DFT results

DFT-r2SCAN run on HoTiSi (P4/nmm) (remark: 4f moments left out) finished: d ln μ/d ln V of the magnetic moment μ = 0.45, hydrostatic bulk modulus = 97.2 GPa
DFT-r2SCAN run on manganese mononitride (F-43m) finished: d ln μ/d ln V of the magnetic moment μ = 1.02, hydrostatic bulk modulus = 152 GPa; vs measured: MnN (I4/mmm): bulk modulus = 173 GPa (powder, X-ray diffraction in a diamond anvil cell)
DFT-r2SCAN run on MnPd2Pt8 (C2/m) finished: d ln μ/d ln V of the magnetic moment μ = 0.51, hydrostatic bulk modulus = 236 GPa
DFT-r2SCAN run on HfTiAg2 (P4mm) finished: d ln μ/d ln V of the magnetic moment μ = 5.72, hydrostatic bulk modulus = 120 GPa
DFT-r2SCAN run on BaSr2PtO6 (P21/c) finished: d ln μ/d ln V of the magnetic moment μ = 0.02, hydrostatic bulk modulus = 92.1 GPa
r2SCAN+rVV10 run on Ba8BiP4 (C2/m) finished: d ln μ/d ln V of the magnetic moment μ = -1.05, hydrostatic bulk modulus = 17.0 GPa
DFT-r2SCAN run on LuFe4B (P6/mmm) finished: d ln μ/d ln V of the magnetic moment μ = 0.76, hydrostatic bulk modulus = 158 GPa
DFT-r2SCAN run on VFeCoPt (Pmmm) finished: d ln μ/d ln V of the magnetic moment μ = 1.39, hydrostatic bulk modulus = 184 GPa
DFT-r2SCAN run on Ti3FeIr2 (P4/mmm) finished: d ln μ/d ln V of the magnetic moment μ = 2.80, hydrostatic bulk modulus = 205 GPa
DFT-r2SCAN run on Co3Ge (Cmcm) finished: d ln μ/d ln V of the magnetic moment μ = 1.33, hydrostatic bulk modulus = 188 GPa
DFT-r2SCAN run on CrPt4Cu3 (I4/mmm) finished: d ln μ/d ln V of the magnetic moment μ = 0.81, hydrostatic bulk modulus = 209 GPa
r2SCAN+rVV10 run on CrMoS4 (P-6m2) finished: d ln μ/d ln V of the magnetic moment μ = 0.64, hydrostatic bulk modulus = 33.1 GPa
DFT-r2SCAN run on Y3Mg4Ag (P4/mmm) finished: d ln μ/d ln V of the magnetic moment μ = 0.46, hydrostatic bulk modulus = 46.8 GPa
DFT-r2SCAN run on La3Ni2Pt7 (R-3m) finished: d ln μ/d ln V of the magnetic moment μ = 1.81, hydrostatic bulk modulus = 161 GPa
DFT-r2SCAN run on La3Mn2N5 (Immm) finished: d ln μ/d ln V of the magnetic moment μ = 0.59, hydrostatic bulk modulus = 147 GPa
DFT-r2SCAN run on Zr2Mn2Si2C (C2/m) finished: d ln μ/d ln V of the magnetic moment μ = 2.83, hydrostatic bulk modulus = 158 GPa
DFT-r2SCAN run on ScCo6As4 (P-6m2) finished: d ln μ/d ln V of the magnetic moment μ = 3.06, hydrostatic bulk modulus = 160 GPa
r2SCAN+rVV10 run on Ta4MoS10 (Cm) finished: d ln μ/d ln V of the magnetic moment μ = 0.66, hydrostatic bulk modulus = 39.1 GPa
DFT-r2SCAN run on La5Zn4 (C2/m) finished: d ln μ/d ln V of the magnetic moment μ = 2.16, hydrostatic bulk modulus = 36.5 GPa
DFT-r2SCAN run on Hf2ZrMn9 (R-3m) finished: d ln μ/d ln V of the magnetic moment μ = 1.31, hydrostatic bulk modulus = 81.2 GPa
DFT-r2SCAN run on Hf3MnCo2 (P4/mmm) finished: d ln μ/d ln V of the magnetic moment μ = 2.19, hydrostatic bulk modulus = 157 GPa
DFT-r2SCAN run on Y5CoRh4 (P4/mmm) finished: d ln μ/d ln V of the magnetic moment μ = 2.03, hydrostatic bulk modulus = 105 GPa
DFT-r2SCAN run on Fe3Ni2 (P4/mmm) finished: d ln μ/d ln V of the magnetic moment μ = 0.57, hydrostatic bulk modulus = 187 GPa; vs measured: Fe0.60Ni0.40 (alloy, Fm-3m): bulk modulus = 129 GPa (paramagnetic-state modulus)
DFT-r2SCAN run on V2Ni2Rh (C2/m) finished: d ln μ/d ln V of the magnetic moment μ = 2.43, hydrostatic bulk modulus = 221 GPa